Simulation summary

PBEsol predicts that smithsonite (ZnCO3) [R-3c] (remark: without LO-TO splitting) has a highest Γ-point phonon frequency of 1404 1/cm. As measured, ZnCO3 (R-3c) has a highest zone-centre phonon of 1408 cm⁻¹ (powder, Raman).